Formula & Space group & System & Method & Remark & Result & experiment \\
\hline
PbLa$_{10}$S$_{16}$(110) surface & P$\bar{4}$ & - & r2SCAN meta-GGA & - & specific surface energy 0.6 J m⁻² & - \\
Ca2RuSn3 & P63/mmc & - & r2SCAN meta-GGA & - & ε$_1$ at 633 nm 5.6; imaginary relative permittivity (2nk) at 633 nm 31 & - \\
KNbO3 & Amm2 & +1.12% shear strain between [001] and [100] & DFT (PBEsol) & without LO-TO splitting & highest optical phonon frequency at Γ 579 cm^-1 & unstrained KNbO3 (orthorhombic perovskite, Amm2): highest zone-centre phonon 600 cm⁻¹ (ceramic, 300 K, Raman) \\
Rh2InAs & P21 & - & Meep, on r2SCAN+rVV10 & - & wire-grid polarizer extinction ratio at 193 nm 22.6 dB; wire-grid polarizer transmittance at 193 nm 32 % & - \\
Hf$_6$Zn$_5$In & Immm & - & r2SCAN meta-GGA & - & free-carrier plasma energy without interband screening 3.11 eV; lowest principal unscreened plasma frequency 2.93 eV; energy of the lowest plasmon mode 15.17 eV; −ε′/ε″ (633 nm) 0.00; solar energy absorption of an opaque layer 43 %; visible light transmittance of a 10 nm film 25 % & - \\
TlNiAu$_2$O$_6$ & C2/c & - & r2SCAN+U shifted to the HSE06 gap & - & n(589 nm) at 7° from c 2.78; index of refraction along b at a wavelength of 589 nm 3.46; refractive index at 589 nm nearly parallel to a* 3.70 & - \\
AlBr$_2$ & C2/m & cell parameters taken from GaBr$_2$ & DFT-LDA & doubtful: it relaxed to a cell whose proportions differ from the given one's by over 8% & frequency of the lowest Γ-point optical mode (negative values denote imaginary frequencies) 29.03 cm^-1 & - \\
Ba5Cd2Sb5F & Cmcm & - & r2SCAN+rVV10 & - & Pugh's ratio B/G 1.59; speed of longitudinal sound waves 3.47 km/s; shear wave velocity 2.03 km/s; Debye velocity 2.25 km/s; T$_D$ 207 K; minimum lattice thermal conductivity κ$_{min}$ 0.40 W/(m K) & - \\
YRh$_2$In$_2$ & P2$_1$/m & - & r2SCAN meta-GGA & - & mean atomic volume 21 Å³/atom & - \\
film of orthorhombic RuB$_2$ (001) on cubic BaZrO$_3$ (100) & - & - & r2SCAN+rVV10 with HSE06 band edges & this method failed a lab check: a barrier's change between two metals on one substrate & Schottky barrier Φ$_n$ 1.61 eV; Schottky barrier Φ$_p$ 3.07 eV & - \\
Zr$_3$Rh$_2$Ag & P4/mmm & - & r2SCAN meta-GGA & - & ε$_1$ at 633 nm -9.0; imaginary relative permittivity (2nk) at 633 nm 9.9 & - \\
AlP0.1875Sb0.8125/InAs on InAs(001) & - & - & HSE06 with spin–orbit coupling & - & conduction band offset (InAs relative to AlP$_{0.1875}$Sb$_{0.8125}$) -1.156 eV; valence band offset (AlP$_{0.1875}$Sb$_{0.8125}$ relative to InAs) 0.116 eV; calculated band gap of AlP$_{0.1875}$Sb$_{0.8125}$ 1.340 eV; calculated band gap of InAs 0.300 eV & - \\